Calculated properties

With r2SCAN, we obtain for the (11-1) surface of K4Ti3S14 in C2/c (ending in K over S, from the bulk band edges) a surface ionization energy of 4.5 eV. Calculations on a tetragonal TiAlN2(001) [rock salt (100)]/cubic ScPt3(100) junction with r2SCAN+rVV10 yield a work of separation of 3.73 J/m², a shortest distance across of 2.43 Å and a contact potential of -2.61 eV. Calculations on Pd5GaAs in P4/mmm with r2SCAN yield a bulk modulus of 169 GPa. Calculations on CoMg2Zn3(02-21) in R-3m with r2SCAN yield a surface energy of 1.2 J/m2. With r2SCAN, we obtain for B6Ce in Pm-3m an electrons per atom (filled shells, Ce 5d) of 1.6, a band centre from the Fermi level (filled shells, Ce 5d) of -4.80 eV, an electrons per atom (filled shells, Ce 4f) of 1.3, a band centre from the Fermi level (filled shells, Ce 4f) of -0.48 eV, an electrons per atom (filled shells, B 2p) of 2.4 and a band centre from the Fermi level (filled shells, B 2p) of -5.77 eV. Calculations on the Vac_{Te} defect in TeZn with r2SCAN+rVV10 with HSE06 band edges yield a zero phonon line (hole capture at charge +1) of 1.22 eV, a mean phonon energy (hole capture at charge +1) of 12 meV and a classical barrier to nonradiative capture (hole capture at charge +1) of 0.07 eV. Calculations on zinc-blende BeS in F-43m with DD-r2SCANH yield a theoretical band gap of 4.8 eV. In the lab, BeS (F-43m) shows a band gap of 5.5 eV. With r2SCAN, we obtain for CrGe2V5 in P-4m2 an electrons per atom (filled shells, Ge 4p) of 3.2 and a band centre from the Fermi level (filled shells, Ge 4p) of -3.69 eV. With r2SCAN, we obtain for Ag2Cs12S5(107) in I4/mmm a surface ionization energy of 1.6 eV. With PBEsol, we obtain for Li2O3Sn in Cmc21 a bulk modulus of 60 GPa. Calculations on the Vac_{O}-N_{O} associate in rutile O2Sn with HSE06 (remark: N_O–v_O(+6) may not be converged; the host may rearrange around N_O–v_O(+6); N_O(+5) can rearrange into a lower defect; N_O(+5) may not be converged; the host may rearrange around N_O(+5)) yield a binding energy (positive if they attract) (Fermi level at the valence band's top) of -2.26 eV. Calculations on MgHgS2 in Pmc21 with r2SCAN yield a distance to the next valence band of 0.02 eV. Calculations on NiPd5Zn4 in P4/mmm with r2SCAN yield a mean Bader basin volume (Ni) of 10.9 Å³, a mean Bader basin volume (Pd) of 16.4 Å³ and a mean Bader basin volume (Zn) of 11.1 Å³. Calculations on Cu3W in Immm with HSE06 yield a theoretical band gap of 0.0 eV. Calculations on GeI2La2 in P-3m1 with r2SCAN+rVV10 yield a quadrupole coupling size (Ge) of 1.45 MHz, a highest NQR line (Ge) of 0.241 MHz, a field gradient Vzz (I) of 0.151 ×10²¹ V/m², a field gradient's asymmetry (I) of 0.00, a quadrupole coupling size (I) of 2.52 MHz and a highest NQR line (I) of 0.755 MHz. With r2SCAN+U, we obtain for K3CdPu2O9 in Cm a net spin moment (with spin-orbit coupling) of 0.91 μB per formula unit. With rigid-ion Morse (force field), we obtain for GeMg2O4 in Fd-3m ((001)-plane biaxial strain: +2%) an energy relative to the unstrained cell of 6.245 meV/atom and a mean in-plane stress, positive in tension of 4.661 GPa. With vdW-DF-cx, we obtain for C2K2MgO6 in R-3m a theoretical band gap of 4.1 eV. With r2SCAN, we obtain for BBiO9Se3 in P21/c an electrons per atom (filled shells, Bi 6s) of 1.9, a band centre from the valence band top (filled shells, Bi 6s) of -8.09 eV, an electrons per atom (filled shells, Bi 6p) of 1.2, a band centre from the valence band top (filled shells, Bi 6p) of -4.19 eV, an electrons per atom (filled shells, B 2p) of 1.0 and a band centre from the valence band top (filled shells, B 2p) of -6.13 eV. Calculations on the Ga_{i}-N_{O} associate in β-Ga2O3 with HSE06 yield a metastable transition level above valence band (+3/+2) of 0.34 eV, a metastable transition level below conduction band (+3/+2) of 3.84 eV, a metastable transition level above valence band (+1/0) of 3.69 eV and a metastable transition level below conduction band (+1/0) of 0.50 eV. Calculations on SZn in P3m1 with r2SCAN yield an electron Frohlich coupling of 0.527, an electron polaron binding of 22 meV and an electron polaron mass of 0.21 m_e. With r2SCAN, we obtain for Ba2Cu2ZrS5 in C2/m a band centre from the valence band top (filled shells, S 3p) of -3.38 eV. With r2SCAN, we obtain for Cu5SiSb in P4/mmm (remark: metallic, and in good metals electrons carry most of the heat) a bulk over shear modulus of 2.76, a longitudinal sound speed of 4.84 km/s, a transverse sound speed of 2.39 km/s, a mean sound speed of 2.68 km/s, a Debye temperature of 331 K and a minimum lattice thermal conductivity of 0.92 W/(m K). Calculations on AgAu5Si in P4/mmm with r2SCAN yield a shear modulus of 27.2 GPa, a Young's modulus of 76.5 GPa, a Poisson ratio of 0.41, a density of 15.1 g/cm³, a hydrostatic bulk modulus of 138 GPa and a universal anisotropy index of 0.10. With r2SCAN, we obtain for BaPd3AsP in Cmcm a colour CIELAB (L*) of 71, a colour CIELAB (a*) of -2, a colour CIELAB (b*) of 6 and a colour CIELAB (C*) of 6. With r2SCAN, we obtain for GaHo3O6 in Cmc21 (T/K = 300) a frequency below which heat is carried (50%) of 54 cm-1 and a frequency below which heat is carried (90%) of 139 cm-1. With r2SCAN+rVV10, we obtain for the NiAl(110)–YF3(111) (β-YF3 structure) interface a spacing of 1.87 Å. Calculations on Al2Se5 in C2/m with r2SCAN+SOC yield a undoped conductivity over relaxation time (900 K) of 0.00073 ×10¹⁸ per Ω m s. With r2SCAN, we obtain for PbPd2Pr2 in P4/mbm a permittivity at 633 nm (ε1) of 1.5 and a permittivity at 633 nm (ε2) of 16. Calculations on Co9Si4Y in I4/mcm with r2SCAN+SOC yield a spin magnetisation of 0.69 T. Experiment gives it a net moment of 0.114 μB/atom (roughly, at 2 K, from an Arrott plot of magnetisation, on a polycrystal). Calculations on Hf3S in Cmcm with r2SCAN yield a magnetic moment of 0.0 μB/atom. With r2SCAN, we obtain for La5Ti5O17 in Pnnm a nearest neighbours (Ti–O) of 1.80 Å and a nearest neighbours (La–O) of 2.41 Å.